DFT results

We ran r2SCAN on Y6MnAl2 in P-62m and found that its volume is 27.6 Å³/atom.
When SrEuNiWO<sub>6</sub> in F-43m is calculated with r2SCAN+U, the volume is 12.3 Å³/atom.
We ran rMS-RPBEl on HfCrN in P4/nmm (-1% uniaxial strain along [001]) and found that its volume is 11.7 Å³/atom.
We ran r2SCAN+U on NaPb<sub>2</sub>Zn<sub>2</sub>V<sub>3</sub>O<sub>12</sub> in I4<sub>1</sub>/acd and found that its volume is 12.9 Å³/atom.
When orthorhombic tridymite (SiO2) in C2221 (-1% biaxial strain in the (100) plane) is calculated with PBEsol, the volume is 14.9 Å³/atom. As measured, unstrained SiO2 (C2221) has a volume of 15.08 Å³/atom (diffraction).
We ran r2SCAN on ZrTa<sub>2</sub>C in Cmmm and found that its volume is 16.3 Å³/atom.
When Ca<sub>2</sub>AuO<sub>2</sub>I in R-3m is calculated with r2SCAN, the volume is 21.6 Å³/atom.
When Eu<sub>2</sub>Nb<sub>2</sub>O<sub>7</sub> in C2/m is calculated with r2SCAN, the volume is 17.3 Å³/atom.
When Na<sub>3</sub>Cr<sub>2</sub>ZrTe<sub>6</sub> in C2/m is calculated with r2SCAN+rVV10, the volume is 27.1 Å³/atom.
We ran HSE06 on Hg<sub>3</sub>Zn<sub>3</sub>Se<sub>4</sub>Te<sub>2</sub> in Cm (-0.8% biaxial strain in the (100) plane) and found that its volume is 28.0 Å³/atom.
We ran PBEsol on K<sub>2</sub>MgZn<sub>2</sub>Se<sub>4</sub> in C2/m and found that its volume is 24.5 Å³/atom.
We ran r2SCAN on MnPtAl in P6<sub>3</sub>/mmc and found that its volume is 14.9 Å³/atom.
When Na3Ce3SnS8 in R-3m is calculated with r2SCAN+rVV10, the volume is 25.1 Å³/atom.
We ran r2SCAN+rVV10 on In<sub>3</sub>Se<sub>2</sub> in R-3m and found that its volume is 30.1 Å³/atom.
We ran r2SCAN on Zr<sub>2</sub>RhZn<sub>16</sub> in R3m and found that its volume is 14.7 Å³/atom.
We ran r2SCAN+rVV10 on Sr2SeTe in R3m and found that its volume is 45.6 Å³/atom.
When ScMn<sub>2</sub>Pt<sub>9</sub> in P4/mmm is calculated with r2SCAN, the volume is 15.2 Å³/atom.
When Ti<sub>3</sub>RuO<sub>8</sub> in Immm is calculated with r2SCAN, the volume is 10.5 Å³/atom.
When FeInO<sub>4</sub> in I4<sub>1</sub>md is calculated with r2SCAN, the volume is 11.0 Å³/atom.
When Al5Sb4As in R-3m is calculated with PET-OMAD-S (machine-learned potential), the volume is 21.9 Å³/atom.
When ZnNiF6 in R-3 is calculated with r2SCAN+U, the volume is 11.1 Å³/atom.
We ran r2SCAN on Ba6Zn5 in Immm and found that its volume is 37.1 Å³/atom.
We ran MACE-MPA-0 (machine-learned potential) on PbZn<sub>3</sub>TeS<sub>3</sub> in Pm and found that its volume is 25.3 Å³/atom.
We ran PBEsol on Lu<sub>6</sub>As<sub>2</sub>Sb<sub>3</sub>Bi in C2/m and found that its volume is 25.6 Å³/atom.
We ran r2SCAN+rVV10 on Hg(HF)2(OH)F in P21/m and found that its volume is 10.0 Å³/atom.
When Ca<sub>2</sub>NF in I4<sub>1</sub>/amd is calculated with PBEsol, the volume is 15.0 Å³/atom.
When CsZnInCl<sub>6</sub> in P312 is calculated with PBEsol, the volume is 31.1 Å³/atom.
We ran r2SCAN+rVV10 on C6H20N2O8P2 in P21/c and found that its volume is 7.9 Å³/atom. As measured, C6H20N2O8P2 (P21/c) has a volume of 8.25 Å³/atom (293 K, diffraction).
When CrTa<sub>4</sub>NbGe<sub>6</sub> in P2/m is calculated with HISS, the volume is 17.6 Å³/atom.
When ZnAt<sub>2</sub> in P-3m1 is calculated with PET-MAD-S 1.6+D3(BJ) (machine-learned potential), the volume is 33.3 Å³/atom.
We ran r2SCAN on Zr<sub>3</sub>C<sub>2</sub>Te in R-3m and found that its volume is 16.4 Å³/atom.
We ran r2SCAN+rVV10 on Sr<sub>2</sub>BC<sub>5</sub> in C2 and found that its volume is 16.3 Å³/atom.